Calculations on Bi8Te9S3 (Pm) with r2SCAN+D3(BJ) yield a mean electron effective mass of 0.24 electron masses.

With r2SCAN+rVV10 with HSE06 band edges, we obtain for Sr-site Li (LiSr) in trigonal SrMg2As2 (P-3m1) a transition level above valence band (0/-1) of 0.05 eV and a transition level below conduction band (0/-1) of 1.90 eV.

Calculations on a (11-20)-oriented surface of rhombohedral In2Ga2STe3 (R3m) (slab thickness = 6.2 Å) with HSE06 yield a calculated band gap of 0.8 eV.

With HSE06, we obtain for monoclinic ordered Mg0.75Cd0.25B4 (Pm) a calculated least direct gap of 0.84 eV and a calculated band gap with spin-orbit coupling of 0.46 eV.

With r2SCAN+U+rVV10, we obtain for monoclinic FeC2O4·2H2O a volume of 9 Å³ per atom. Experimentally, it has a volume of 9.97 Å³/atom (293 K, diffraction).

With r2SCAN, we obtain for tetragonal CrRh5Cu2 (I4/mmm) a unscreened plasma energy of free electrons of 5.44 eV, a least unscreened plasma energy over polarisations of 4.91 eV, a lowest plasmon of 23.42 eV, a plasmonic quality −ε1/ε2 at 633 nm of 0.64, a sunlight absorbed by an opaque piece of 25 % and a daylight through a 10 nm film of 13 %.

With r2SCAN+U, we obtain for orthorhombic Sc3WO6 (Ibca) a formation energy of -3.3 eV per atom.

With HSE06, we obtain for Nb2WVC4 (Cm) a formation energy of -0.2 eV per atom.

Calculations on Rb2Nd2PaSe6 (C2/m) with r2SCAN+rVV10 yield a site moments without 4f moments (Pa) of 0.96 μB.

Calculations on SmSI-type hafnium chloronitride (T = 600 K) with r2SCAN+rVV10 yield a lattice thermal conductivity within one 100 nm grain (a) of 6.6 W/(m K), a lattice thermal conductivity within one 100 nm grain (b) of 6.6 W/(m K) and a lattice thermal conductivity within one 100 nm grain (c) of 0.38 W/(m K).

Calculations on monoclinic ZrTaS4 (P2/m) with r2SCAN+rVV10 yield an elastic constant (C44) of 13.2 GPa, an elastic constant (C55) of 13.1 GPa, an elastic constant (C66) of 64.1 GPa, an elastic constant (C15) of 4.8 GPa, an elastic constant (C25) of -4.7 GPa and an elastic constant (C35) of 0.2 GPa.

With r2SCAN, we obtain for monoclinic Pt2AgAu (P2/m) a formation energy of -0.1 eV per atom.

Calculations on monoclinic ZnMnIn4S8 (Cm) with r2SCAN+rVV10 yield a field gradient Vzz (Zn) of -1.77 ×10²¹ V/m², a field gradient's asymmetry (Zn) of 0.38, a quadrupole coupling size (Zn) of 5.22 MHz, a highest NQR line (Zn) of 1.52 MHz, a field gradient Vzz (Mn) of 0.88 ×10²¹ V/m² and a field gradient's asymmetry (Mn) of 0.14.

With HSE06, we obtain for orthorhombic Sr2CrO4Cl (Pbcm) a calculated band gap of 2.4 eV.

With HSE06, we obtain for monoclinic Tl3La2HoSe6 (C2/m) (remark: 4f levels left out) a calculated band gap of 1.9 eV.

With r2SCAN, we obtain for orthorhombic KNb3O8 (potassium triniobate) (Cmcm) a nearest neighbours (Nb–O) of 1.74 Å and a nearest neighbours (K–O) of 2.76 Å.

Calculations on triclinic Fe(C4H4N8)(SCN)2·2H2O (P-1) with r2SCAN+rVV10 yield an elastic constant (C24) of 34.3 GPa, an elastic constant (C25) of 14.8 GPa, an elastic constant (C26) of 14.3 GPa, an elastic constant (C34) of 53.3 GPa, an elastic constant (C35) of 15.5 GPa and an elastic constant (C36) of 18.7 GPa.

Calculations on monoclinic NaTbIn2Cl6 (P21/c) with r2SCAN+rVV10 yield a formation energy of -1.9 eV per atom.

Calculations on orthorhombic TiNbAs (Pnma) with r2SCAN with the coupling to phonons yield a Sommerfeld coefficient γ in r2SCAN of 4.71 mJ/(mol K²).

Calculations on 119Sn Mössbauer spectroscopy of tetragonal LaSnSe (I4/mmm) with r2SCAN+rVV10 yield an isomer shift against CaSnO3 or SnO2 (Sn) of 2.15 mm/s, a quadrupole splitting (Sn) of 1.84 mm/s, a field gradient Vzz (Sn) of -21.8 ×10²¹ V/m² and a field gradient's asymmetry (Sn) of 0.36.

Calculations on a Ti interstitial defect (Ti(i)) in AlN glass (average over sites) with HSE06 (remark: this method failed its lab check in oxides; a learned potential made the glass) yield a transition level above valence band (+2/0) of 2.50 eV and a transition level below conduction band (+2/0) of 1.02 eV.

With r2SCAN, we obtain for orthorhombic MgNiAl (Pnma) an electrons per atom (filled shells, Ni 3d) of 9.0, a band centre from the Fermi level (filled shells, Ni 3d) of -1.95 eV, an electrons per atom (filled shells, Al 3p) of 2.8 and a band centre from the Fermi level (filled shells, Al 3p) of -3.34 eV.

Calculations on Li-site Mg (MgLi) in cubic K2LiGaF6 (Fm-3m) (under the most favorable growth conditions for the defect) with r2SCAN with HSE06 band edges (remark: further charges may be stable) yield a formation energy with Fermi level in mid gap of -1.02 eV.

Calculations on a Si-site vacancy (VSi) in monoclinic Zn2GeSiN4 (P21) (chemical potentials set by the host's decomposition products) with r2SCAN with HSE06 band edges (remark: further charges may be stable) yield a formation energy with Fermi level at valence band top (charge +2) of 3.60 eV, a formation energy with Fermi level at valence band top (charge +1) of 5.12 eV, a formation energy with Fermi level at valence band top (charge 0) of 7.26 eV, a formation energy with Fermi level at valence band top (charge -1) of 10.14 eV, a formation energy with Fermi level at valence band top (charge -2) of 12.90 eV and a formation energy with Fermi level at valence band top (charge -3) of 16.22 eV.